Computed values

- PbSiCSn (space group Pmm2), sheet, 1L: rev-vdW-DF2 cleavage energy 0.3 J/m2
- BaRu2Sb2 (space group I4/mmm), compare: mixture: DFT-LDA calculated band gap in LDA 0.00 eV
- Cu4O(SO4) (space group I-4): r2SCAN+D4 energy of formation -0.8 eV/atom
- W3Nb (space group Pm-3m): PET-MAD-S 1.6 (machine-learned potential) (remark: doubtful: the cell is unstable against strain in DFT) elastic constant C11 78.93 GPa, elastic constant C12 281.5 GPa, elastic constant C44 -54.57 GPa
- antiperovskite K₃AuO: DFT (PBEsol) shear modulus (Hill average) 12.71 GPa, Young's modulus (Hill average) 31.79 GPa, elastic constant C11 46.63 GPa, elastic constant C12 8.51 GPa, elastic constant C44 9.64 GPa
- LaPdBi (space group P6₃mc): r2SCAN meta-GGA energy of formation -1.0 eV/atom
- Si₃Br₇ (space group P-1): r2SCAN+D4 density 3.45 g/cm³, energy above competing phases 168 meV/atom
- Tm₂Ag₅In (space group I4₁/amd), treated as non-magnetic: DFT (PBE) density 9.98 g/cm³, states at Fermi level 0.48 per eV per atom
- CdCO₃ (space group R-3c), in the unit cell of ZnCO₃: DFT (PBEsol) mean distance to the nearest neighbour 1.437 Å, mean distance from the Cd site to its 6 nearest neighbours 2.118 Å
- IrTe₆Br₃ (space group R-3c): HSE06 hybrid DFT calculated least direct gap 1.91 eV
- CsCl-type CsI (space group Pm-3m), P = 8 GPa: GW (G0W0@PBE) calculated smallest direct gap 5.068 eV; vs measured: CsI (Pm-3m) at ambient pressure: band gap = 6.2 eV
- GdMgAu₂ (space group Fm-3m): r2SCAN+rVV10 density 11.57 g/cm³, energy above competing phases -16 meV/atom, cohesive energy 4.18 eV/atom, states at Fermi level 0.49 per eV per atom
- Si₄H₉Cl₅ (space group P1): r2SCAN+D4 density 1.44 g/cm³
- Cs2HgI4 (space group P21): HSE06@PBE calculated smallest direct gap 2.948 eV
- PbGeTeO6 (space group P312): r2SCAN meta-GGA hole mass in the heaviest direction 0.97 mₑ, holes' distance to the next band at their edge 1.48 eV, electrons' least distance to the next band, among the states near their edge 2.69 eV, holes' least distance to the next band, among the states near their edge 1.33 eV, distance from the electrons' edge to the other spin's 0.00 eV, distance from the holes' edge to the other spin's 0.00 eV
- NaTl-type LiZn (space group Fd-3m): r2SCAN meta-GGA bulk modulus 48 GPa
- Fe₃Ge (space group Pm-3m), double counting: fixed, kelvin: 600: PBEsol+DMFT at 600 K with a fixed double counting, paramagnetic paramagnet's gap by DMFT 0.0 eV, mass enhancement by DMFT 4.5, electronic heat capacity coefficient γ by DMFT, per formula unit 134.5 mJ/(mol K²), paramagnet's largest lasting local moment along one axis by DMFT 1.7 μB, largest instantaneous local moment along one axis by DMFT 2.30 μB
- BiSbI₂ (space group C2/m): r2SCAN+rVV10 density 6.09 g/cm³, energy above competing phases 30 meV/atom, cohesive energy 2.35 eV/atom
- HfWCN (space group P3m1), in the unit cell of NbWCN: DFT (PBE) density of states within about 0.2 eV of the Fermi level 0.354 states/eV per atom, mean Fermi velocity 3.701 10⁵ m/s
- TlCdICl₂ (space group Pnma): r2SCAN meta-GGA energy of formation -1.1 eV/atom
- MoSe₂ with Sb impurities at 10^15.8 cm⁻³, grown at 1100 °C under conditions corresponding to 0.4 on a scale from anion-poor (0) to anion-rich (1): VASP (PBEsol) log10 of the holes per cm³ 15.79, supersaturation -0.856 eV
- TlLaS₂ (space group R-3m): DD-r2SCANH with spin-orbit coupling calculated band gap 3.0 eV
- AgNbO₃ (space group R-3): r2SCAN meta-GGA energy of formation -2.1 eV/atom
- LaZn (space group Pm-3m): r2SCAN meta-GGA volume 26 Å³/atom; vs measured: volume = 26.37 Å³/atom (diffraction)
- AuCuSn2 (space group P-3m1): RPBE (remark: doubtful: it includes the strain energy of another functional's geometry) energy of formation 0.0 eV/atom
- GaRhO₃ (space group P6₃/mmc): r2SCAN meta-GGA density 6.98 g/cm³, energy above competing phases 17 meV/atom, cohesive energy 4.83 eV/atom
- AcGaSi (space group P-6m2): r2SCAN+rVV10 volume 24 Å³/atom
- MnBO₃ (space group Pnma): DFT (PBE) largest atomic moment 3.34 μB, magnetisation 0.99 T, size of the spin polarisation at Fermi level 100 %, lead of parallel spins over the best other order 7 meV per magnetic atom
- KLi2LaBi2 (space group P-3m1): r2SCAN meta-GGA calculated band gap 0.9 eV
- RuIr (space group P4/mmm), in the unit cell of NbIr: MACE-MPA-0 (machine-learned potential) elastic constant C44 181.9 GPa, Poisson's ratio (Hill average) 0.155, longitudinal speed of sound in a polycrystal 4.895 km/s, transverse speed of sound in a polycrystal 3.129 km/s, elastic Debye temperature 404.4 K
- B₂NP (space group I-42d): SevenNet-0 (machine-learned potential) lowest optical phonon at the zone centre (negative if imaginary) 326.5 cm⁻¹
- ordered Ge₁.₅Si₁.₅N₄ (space group R3), neutral vacancy on the Ge sublattice, 28-atom supercell, referenced to the pure elements: SevenNet-0 (machine-learned potential) defect formation energy 8.1 eV